- Cu2CoGeS4 (I-42m): HSEsol atomic volume 18.0 Å³/atom [experiment: volume 18.35 Å³/atom (diffraction)]
- Nb-V-Ir compound Nb$_{2}$VIr (Ama2, #40): r²SCAN electric field gradient (EFG) V$_{zz}$ at vanadium nuclei 0.72 ×10²¹ V/m², EFG asymmetry parameter η at the V site 0.72, magnitude of the V quadrupole coupling constant 0.900 MHz, highest-frequency V NQR line 0.182 MHz
- Ag-Au compound Ag$_{8}$Au$_{3}$ (C2/m, #12): r²SCAN Bader partial charge averaged over Ag sites 0.13 e, Bader partial charge averaged over Au sites -0.34 e
- HgBeTe2 (I-42d): r2SCAN + SOC n$_{i}$ at 600 K 4.4e+14 per cm³, n$_{i}$ at 900 K 4.7e+16 per cm³